{"formula": "AlB2-type MgB2", "sg": "P6/mmm", "observed": "shear modulus = 115.6 GPa (polycrystal, 295 K, resonant ultrasound spectroscopy), Young's modulus = 273.5 GPa (ceramic, resonant ultrasound spectroscopy)", "xc": "PET-OMAD-S (machine-learned potential)", "shear modulus (Hill average) [GPa]": 121.8, "Young's modulus (Hill average) [GPa]": 288.7, "elastic constant C11 [GPa]": 442.8, "elastic constant C12 [GPa]": 77.43, "elastic constant C13 [GPa]": 16.31, "elastic constant C33 [GPa]": 305.4}
{"formula": "HfZrCN", "sg": "P4/mmm", "xc": "r2SCAN meta-GGA", "lowest optical phonon at the zone centre (negative if imaginary) [cm⁻¹]": 184.6}